[r²SCAN] La₃Mg₄Al₂ (#12): reflectance at a wavelength of 450 nm = 58 %, reflectance at a wavelength of 550 nm = 62 %, reflectance at a wavelength of 633 nm = 61 %, reflectance at a wavelength of 650 nm = 61 %
[r²SCAN] Ba₆RhAu₂ (#58): rhodium electric field gradient (V_zz) = 0.72 ×10²¹ V/m²
[r²SCAN+rVV10] Ba6BiP3 (Pmn21), (001) surface: surface formation energy = 0.60 J/m²
[MEAM (force field)] L10 NiFe (P4/mmm): elastic tensor component C44 = 81.33 GPa, Poisson's ratio from the Hill-averaged bulk and shear moduli = 0.326, longitudinal wave velocity of the polycrystalline aggregate = 5.761 km s⁻¹, transverse sound velocity v_t of the polycrystalline aggregate = 2.930 km s⁻¹, Debye temperature (elastic) = 432.9 K [lab value: NiFe (alloy, Fm-3m): Debye temperature 419 K (from elastic constants, from low-temperature single-crystal elastic constants)]
[HSE] chalcopyrite cadmium germanium diphosphide (#122): hole Fermi surface complexity factor (HSE06) = 1.0, HSE06 hole effective mass along the lightest direction = 0.23 m₀, maximum effective mass of holes over all directions with the HSE06 hybrid functional = 0.46 m₀, smallest HSE06-calculated vertical energy distance from the hole band to the next band near the VB edge = 0.14 eV, assured valence-band Fermi surface complexity factor N_v*K* from HSE06 = 1.0, assured hole density-of-states effective mass (HSE06) = 0.34 m₀
[r²SCAN+rVV10] YCuTe₂ (#10): valence-band separation E_v1 − E_v2 = 0.00 eV
[r²SCAN+rVV10] HoTe₃ (holmium tritelluride) (#63): smallest tellurium–tellurium separation d_min = 3.04 Å, shortest Ho–Te bond length = 3.16 Å
[r²SCAN] Sr₂Ca₂In₂N (#141): Ca NQCC (absolute value) = 8.39 MHz, position of the highest-frequency peak in the calcium NQR spectrum = 1.80 MHz, indium electric field gradient (V_zz) = -7.15 ×10²¹ V/m², EFG asymmetry parameter η at the In site = 0.23, In NQCC (absolute value) = 133 MHz, position of the highest-frequency peak in the indium NQR spectrum = 22.1 MHz
[r²SCAN] MnRhSb6 (C2/m), (10-1) surface: WF = 4.61 eV
[r²SCAN] CuGaO₂ (copper(I) gallium oxide) (#33), (100) facet, O-terminated, with Ga, O and Cu beneath: surface relaxation Δz of the outer O atoms (relative to the slab center, outward positive) = 0.16 Å
[SOGGA11] Ca2Pd2In (Immm): N(E) within ~0.4 eV of E_F = 0.530 states/eV per atom
[HSE] Au₃Cu (#139), (100) facet, 7.9 Å thick film: WF = 4.69 eV
[r²SCAN shifted to the HSE06 gap] Ce2PoO6 (P-3m1): direct optical absorption onset E_onset at 1 μm⁻¹ = 2.94 eV, calculated absorption onset energy minus bandgap = 0.02 eV, direct optical absorption onset E_onset at 10 μm⁻¹ = 3.14 eV, α_dir(589 nm) = 0.00 per μm, maximum theoretical PV efficiency for a 0.5-micrometer-thick absorber (direct absorption only) = 5.3 %
[r²SCAN+rVV10] ReO₃Cl (#14): mean vibrational wavenumber of the Re sublattice = 177 cm⁻¹, mean vibrational wavenumber of the O sublattice = 474 cm⁻¹, mean vibrational wavenumber of the Cl sublattice = 203 cm⁻¹
[BLYP+D3(BJ)+SOC] SbAsBi₆ (#160): frequency of the lowest Γ-point optical mode (negative values denote imaginary frequencies) = 23.91 cm⁻¹
[r²SCAN+rVV10] PbLu₂Se₄ (#62): lead 6s occupation number per atom = 2.0, DOS-weighted average of E − E_VBM over occupied Pb 6s states = -7.18 eV, lead 6p occupation number per atom = 1.5, lutetium 5d occupation number per atom = 1.9, lutetium 4f occupation number per atom = 14, DOS-weighted average of E − E_VBM over occupied Lu 4f states = -4.31 eV